{"formula": "CrVTaC2", "sg": "R3m", "case": "N-for-C substitution (N_C) (next to 3 Ta and 3 V), 1-in-14 replacement", "xc": "GGA-PBEsol", "density of states within about 0.4 eV of the Fermi energy [states/eV per atom]": 0.685}
{"formula": "EuBi2O4Br", "sg": "P4/mmm", "xc": "r²SCAN", "computed E_g [eV]": 0.73}
{"formula": "TlCaP3O9", "sg": "P-6c2", "xc": "r2SCAN shifted to the HSE06 gap", "long-wavelength refractive index": 1.63, "ε_inf": 2.67, "n(589 nm)": 1.65, "long-wavelength birefringence": 0.026, "optical anisotropy Δn (589 nm)": 0.028, "constringence": 51}
{"formula": "Co2Ga2Ge", "sg": "P-3m1", "xc": "r2SCAN+DMFT at 600 K with a fixed double counting, paramagnetic", "charge gap of the paramagnetic DMFT solution [eV]": 0.0, "ratio of the DMFT effective mass to the band mass": 1.34, "coefficient of the T-linear electronic heat capacity per formula unit in DMFT [mJ/(mol K²)]": 9.1, "maximum instantaneous local moment along a single axis (DMFT) [μB]": 1.36, "largest screened local moment along one axis from paramagnetic DMFT [μB]": 0.14}
{"formula": "Fe5Ge", "sg": "P-3m1", "xc": "PET-OMat-S (machine-learned potential)", "Voigt–Reuss–Hill shear modulus [GPa]": 65.51, "isotropic Young's modulus in the Voigt–Reuss–Hill (VRH) scheme [GPa]": 169.8, "elastic modulus C11 [GPa]": 269.5, "elastic modulus C12 [GPa]": 95.58, "elastic modulus C13 [GPa]": 61.67, "elastic modulus C33 [GPa]": 276.0}
{"formula": "MgCa2NP", "sg": "P4/mmm", "xc": "r²SCAN", "min. optical phonon freq. at Γ (imag. as negative) [cm^-1]": -49.30}
{"formula": "SnZn2Ti2", "sg": "Cmmm", "xc": "PET-OMat-S (machine-learned potential)", "min. optical phonon freq. at Γ (imag. as negative) [cm^-1]": 76.08}
{"formula": "Hf5Co4Zn", "sg": "P4/mmm", "xc": "r²SCAN", "average volume per atom [A^3/atom]": 16.3}
{"formula": "GeB4O7", "sg": "Pmn21", "xc": "r²SCAN", "remark": "signs depend on the cell's orientation", "electronic contribution to the Pockels coefficient r42 [pm/V]": 0.54, "electronic contribution to the Pockels coefficient r33 [pm/V]": -0.36, "electronic contribution to the Pockels coefficient r51 [pm/V]": 0.41, "electronic contribution to the Pockels coefficient r13 [pm/V]": 0.39, "electronic contribution to the Pockels coefficient r23 [pm/V]": 0.52}
{"formula": "Cu2BaSe2", "sg": "P-3m1", "case": "same cell size and shape as SrCu2Se2", "expt.": "unstrained Cu2BaSe2 (Pnma): band gap 1.8 eV (powder, 295 K, diffuse reflectance)", "xc": "evGW0@PBEsol", "computed E_g [eV]": 1.44}
{"formula": "In4AuCu", "sg": "P4/mmm", "xc": "WC", "formation energy [eV/atom]": -0.07}
{"formula": "Ba2CaAl2Sb4", "sg": "C2/m", "xc": "r2SCAN+rVV10", "distance to the convex hull [meV per atom]": 3, "atomization energy per atom [eV/atom]": 3.73, "crystallographic density D_x [g/cm3]": 4.92, "DFT+SOC formation energy [eV/atom]": -0.912}
{"formula": "F-43m CuI(110) on I-42d CuBS2(110)", "xc": "r2SCAN+rVV10", "ideal work of separation [J/m²]": 0.176, "minimum interfacial distance [Å]": 2.36, "interface dipole barrier [eV]": 0.491}
{"formula": "C14 Cr2Ti", "sg": "P63/mmc", "case": "Pt-for-Cr substitution (Pt_Cr) (6-fold site), 1-in-24 replacement", "xc": "GGA-PBEsol", "substitutional energy [eV]": -1.27}
{"formula": "ZnBaOTe", "sg": "P63mc", "case": "n-type carriers", "xc": "HSE06 with spin–orbit coupling", "Seebeck coefficient S at T = 900 K and doping concentration 1e+18 cm⁻³ [uV/K]": -566, "Seebeck coefficient S at T = 900 K and doping concentration 1e+19 cm⁻³ [uV/K]": -372, "Seebeck coefficient S at T = 900 K and doping concentration 1e+20 cm⁻³ [uV/K]": -206, "Seebeck coefficient S at T = 900 K and doping concentration 1e+21 cm⁻³ [uV/K]": -100}
{"formula": "K2HfO3", "sg": "P63/mcm", "xc": "HSE", "κ_L along the highest-κ_L direction (BTE, HSE06, 300 K) [W m-1 K-1]": 6.29}
{"formula": "Ni3FeGaTcO8", "sg": "R3m", "xc": "r2SCAN+U", "highest magnetic moment on any atom [μB]": 3.67, "J_s [T]": 0.32, "E(lowest non-FM order) − E(FM) [meV per magnetic atom]": -120.7}
{"formula": "C7H14Ag2N4S2", "sg": "P-1", "xc": "r2SCAN+rVV10", "average volume per atom [A^3/atom]": 10.4}
{"formula": "C18H16Cl2N2O2", "sg": "P-1", "xc": "r2SCAN+rVV10", "formation energy [eV/atom]": -0.16}
{"formula": "SnGa5La3O14", "sg": "P321", "xc": "r²SCAN", "remark": "has imaginary modes; without LO-TO splitting", "highest Γ-point phonon frequency [cm^-1]": 756}
{"formula": "Nb2NiBa3O9", "sg": "P-3m1", "xc": "r2SCAN+U", "Ba RMS displacement per axis at 0 K [Å]": 0.035, "Ni RMS displacement per axis at 0 K [Å]": 0.040, "Nb RMS displacement per axis at 0 K [Å]": 0.031, "O RMS displacement per axis at 0 K [Å]": 0.058}
{"formula": "BaCu9Si4", "sg": "I4/mcm", "xc": "r²SCAN", "interband ε_2 at 0.5 eV": 41, "interband ε_2 at 0.75 eV": 47, "interband ε_2 at 1 eV": 47, "interband ε_2 at 1.25 eV": 34, "interband ε_2 at 1.5 eV": 27, "interband ε_2 at 2 eV": 25}
{"formula": "CdBiS2Br", "sg": "C2/m", "case": "Br vacancy defect (Vac_Br)", "xc": "HSE", "remark": "further charges may be stable", "transition level ε(+/-) measured from the VBM [eV]": 2.25, "transition level ε(+/-) measured down from the CBM [eV]": 0.33}
{"formula": "Sc5Pd6Ag", "sg": "Immm", "xc": "r²SCAN", "average volume per atom [A^3/atom]": 17.5}
{"formula": "B-type Y2O3", "case": "Ca-for-Y substitution (Ca_Y), 4i site at (0.19, 0, 0.14)", "xc": "r2SCAN with HSE06 band edges", "number of unpaired electrons (q = +1)": 0.00, "number of unpaired electrons (q = 0)": 1, "number of unpaired electrons (q = -1)": 0.00}
{"formula": "cubic MgAl2O4(100)/cubic SiGe(110) stack, coincidence cell 2", "xc": "r2SCAN+rVV10", "minimum interfacial distance [Å]": 1.67}
{"formula": "W5Li7O16", "sg": "P1", "xc": "r2SCAN+U", "distance to the convex hull [meV per atom]": 57, "crystallographic density D_x [g/cm3]": 6.94}
{"formula": "Sc2BaS4", "sg": "Pnma", "xc": "r²SCAN", "hole effective mass along the a axis [m0]": 0.43, "c-axis hole effective mass [m0]": 1.6, "hole mass along the b-axis [m0]": 2.0}
{"formula": "C7H5BrO3", "sg": "P-1", "xc": "r2SCAN+rVV10", "Br 4p electron count per atom (filled states)": 5.0, "centroid of the occupied Br 4p PDOS (E_VBM = 0) [eV]": -2.44}
{"formula": "AlLu3O6", "sg": "R-3", "xc": "r²SCAN", "largest principal value of the r2SCAN BTE lattice thermal conductivity tensor at 300 K [W m-1 K-1]": 11.96}
{"formula": "K4GeO4", "sg": "P-1", "xc": "r²SCAN", "distance to the convex hull [meV per atom]": 0.0, "atomization energy per atom [eV/atom]": 3.89, "crystallographic density D_x [g/cm3]": 2.95}
{"formula": "a-La33.6Al6.4O60", "xc": "r2SCAN+rVV10", "remark": "a learned potential made the glass", "average Z*(Al) [e]": 2.57, "average Z*(La) [e]": 4.01, "average Z*(O) [e]": -2.52}